Simulation summary

monoclinic MnCaO₂ (C2/m), -0.8% equibiaxial strain in (001) | DFT-PBE (remark: doubtful) | hole effective mass (harmonic mean over directions): 1.286 m₀
rhombohedral Sb | DFT-PBE | softest optical mode frequency at q = 0 (negative if unstable): 106.4 1/cm
orthorhombic WOCl₃ (Imm2) | r2SCAN+rVV10 | lowest optical phonon frequency: 47 1/cm | top of the phonon spectrum at Γ with the LO–TO correction applied: 855 1/cm
Cs2Rh3Nb3Te12 (Pm) | r2SCAN+rVV10 | theoretical minimum direct band gap: 0.22 eV
delafossite CuScO2 (R-3m) | MACE-MPA-0 (machine-learned potential) | E_f: -2.51 eV atom⁻¹
trigonal Tl₂Sc₂C (P3̄m1) | DFT-PBEsol | net magnetization: 0.00 μ_B/atom
tetragonal Co₂CsTe₂ (I4/mmm), non-spin-polarized | r2SCAN+rVV10 | theoretical band gap: 0.00 eV
orthorhombic W₂ZrB₄ (Immm) | DFT-PBEsol | E_f: -0.66 eV atom⁻¹
AlB2-type YB₂, -1.5% equibiaxial strain in (101̄0) | DFT-PBEsol | softest optical mode frequency at q = 0 (negative if unstable): 371.4 1/cm | λ: 0.375 | electron mean free path λ (300 K): 10.54 nm
hexagonal TaCsSe₃ (P6₃mc) | DFT-HSE06 | theoretical band gap: 0.51 eV
tetragonal PtHf₃N (P4/nmm) | DFT-r2SCAN | density ρ: 15.03 g cm⁻³ | cohesion energy: 7.10 eV atom⁻¹ | N(E_F): 0.54 per eV per atom
ZrVP (Pnma) | DFT-r2SCAN | width of the spectral range with hyperbolic behavior: 0.00 eV | chroma C*: 3 | L* value: 77 | a*: 2 | CIE b*: 2 | lowest of the three principal plasma energies: 2.62 eV
LiMn4GaAs4 (I-42m) | r2SCAN+rVV10 | E_f: -0.41 eV atom⁻¹
tetragonal Co₂Mn₂C (P4/mmm) | DFT-PBE | cell volume per atom: 10.7 Å3/atom
trigonal Nb₂ZrC₃ (P3̄m1) | DFT (LDA) (remark: doubtful: it includes the strain energy of another functional's geometry) | E_f: -0.77 eV atom⁻¹
trigonal AgLaBaCl₆ (P3) | r2SCAN, of the electrons alone | birefringence δ: 0.022 | refr. index: 1.901
tetragonal AgKTe (P4/nmm) | r2SCAN+rVV10 | density ρ: 5.11 g cm⁻³ | cohesion energy: 2.93 eV atom⁻¹
γ-CsPbI3 (Pnma) | DFT-PBE | E_f: -1.05 eV atom⁻¹; vs measured: formation enthalpy -538.9 kJ/mol (solution calorimetry in DMSO)
orthorhombic Ni₄MnTh (Cccm) | DFT-r2SCAN | cell volume per atom: 14.5 Å3/atom
LiRuWO6 (R3) | DFT-r2SCAN | maximum local magnetic moment: 1.36 Bohr magnetons | μ_0M: 0.00 T | E(lowest non-FM order) − E(FM): -91.1 meV per magnetic atom
orthorhombic Li₂GeO₃ (Pnma) | DFT-r2SCAN | density ρ: 3.49 g cm⁻³ | energy above the convex hull of competing phases: 12 meV per atom | cohesion energy: 4.71 eV atom⁻¹; vs measured: Li2GeO3 (Cmc21): density 3.5 g/cm³ (single crystal, 293 K, ultrasonic velocity)
rhombohedral Zr₃Ga₇N₁₀ (R3m) | DFT-r2SCAN | net magnetization: 0.00 μ_B/atom
hexagonal Ni₆TaZr (P6̄m2) | DFT-r2SCAN | r2SCAN electron-phonon resistivity at 300 K in the lowest-resistivity direction: 16.64 μΩ cm | resistivity anisotropy ρ_max/ρ_min (r2SCAN): 1.91 | Ziman resistivity ρ_e-ph at T = 77 K (r²SCAN): 3.28 μΩ cm | temperature coefficient of resistivity (TCR) due to electron-phonon scattering at 300 K, calculated with r2SCAN: 0.371 % per K | Drude transport lifetime τ_tr at T = 300 K: 20.7 fs | ħω_p (r²SCAN): 3.11 eV
RbV3(SO4)2(OH)6 (R-3m) | r2SCAN+U (remark: the magnetic order is undecided) | maximum local magnetic moment: 1.57 Bohr magnetons | μ_0M: 0.25 T | E(lowest non-FM order) − E(FM): 0.0 meV per magnetic atom
cubic ZrK₂TeO₆ (Fm3̄m) | DFT-r2SCAN | E_f: -2.27 eV atom⁻¹
C15 Pt₂La (Fd3̄m) | DFT-PBEsol | λ: 0.202 | electron mean free path λ (300 K): 9.590 nm
tetragonal FeCuBaYO₅ (P4mm) | DFT-PBEsol | DOS near E_F (about ±0.2 eV): 0.248 states/eV per atom | spin polarisation near the Fermi level: -10.72 % | maximum atom-resolved spin moment: 3.464 Bohr magnetons
SrGaAl (Pnma) | r2SCAN, for the best-conducting or the mean polarisation | first plasmon energy E_p (best-conducting or mean polarisation): 12.29 eV
rhombohedral WSTe (R3m), 2D sheet, layer count 2 | PET-OMat-S+D3(BJ) (machine-learned potential) | cleavage energy: 0.63 J/m^2
NiAs-type MgSe (P63/mmc) | DFT-r2SCAN | CBM effective mass: 0.37 m₀
tetragonal MoGeSi (I4mm) | PET-OMAD-S (machine-learned potential) | softest optical mode frequency at q = 0 (negative if unstable): 200.2 1/cm
orthorhombic KSi₂N₃ (Cmc2₁) | the RPA on formation and cohesion (on PBEsol's orbitals) | RPA-calculated E_form: -1.01 eV atom⁻¹ | RPA atomization energy per atom: 5.00 eV atom⁻¹